[r²SCAN] InTaS₂ (P-6m2): average volume per atom = 20.9 Å³/atom
[GGA-PBE] cubic Laves phase LuIr₂: average volume per atom = 17.7 Å³/atom [expt.: volume = 17.25 Å³/atom (diffraction)]
[LDA] Ca₂AgGa (P4/mmm): average volume per atom = 22.7 Å³/atom
[r²SCAN] LaF₃ (P-3c1): average volume per atom = 13.7 Å³/atom [expt.: volume = 13.74 Å³/atom (diffraction)]
[r²SCAN] Ti₂WRu₃Si₃ (Amm2): average volume per atom = 14.1 Å³/atom
[r2SCAN+rVV10] Rb₂NiMnS₄ (Fddd): average volume per atom = 25.4 Å³/atom
[r2SCAN+rVV10] Hf₂PNS (P3m1): average volume per atom = 16.6 Å³/atom
[GFN1-xTB (tight binding)] CSi₃ (P-4m2): average volume per atom = 16.0 Å³/atom
[r²SCAN] ordered Rb₀.₅K₀.₅O (C2/c), +1.5% uniaxial strain along [001]: average volume per atom = 20.6 Å³/atom
[HSE03] RbCu₄P₃ (R-3m): average volume per atom = 18.2 Å³/atom
[PET-OMat-S (machine-learned potential)] Ni₆SnSb (R-3m), 2 + 2 superlattice: average volume per atom = 12.9 Å³/atom
[r2SCAN+rVV10] Tl2US2F2 (C2/m): average volume per atom = 24.0 Å³/atom
[GGA-PBEsol] Ga₂Al₄N₅P (P3m1), +2.25% biaxial strain in the (11-20) plane: average volume per atom = 12.4 Å³/atom
[r2SCAN+rVV10] Na₃Sc₂PuTe₆ (C2/m): average volume per atom = 29.8 Å³/atom
[r²SCAN] Ca2NbPt4Ge3 (P-4m2): average volume per atom = 18.8 Å³/atom
[r²SCAN] ZnSnO₃ (R-3c): average volume per atom = 11.4 Å³/atom
[SG4] LiLuPdSn (F-43m): average volume per atom = 17.8 Å³/atom
[LDA] Rh₂CuGa (Fm-3m): average volume per atom = 12.6 Å³/atom
[r²SCAN] LaTi₂Ir₂ (I4/mmm): average volume per atom = 20.0 Å³/atom
[r2SCAN+rVV10] C₁₀H₁₀O₂S₂ (C2/c): average volume per atom = 10.1 Å³/atom [expt.: volume = 10.54 Å³/atom (153 K, diffraction)]
[r2SCAN+rVV10] RbHgAsSe3 (P21/m): average volume per atom = 28.2 Å³/atom
[r2SCAN+U] BaMnO3 (P63cm): average volume per atom = 13.8 Å³/atom [expt.: volume = 13.46 Å³/atom (diffraction)]
[PET-OMat-S (machine-learned potential)] Rb₂PbBr₄ (C2/m) (remark: doubtful: it relaxed to a cell whose proportions differ from the given one's by over 8%): average volume per atom = 40.3 Å³/atom
[rev-vdW-DF2] Sn₂TiSe₆ (C2/m): average volume per atom = 25.5 Å³/atom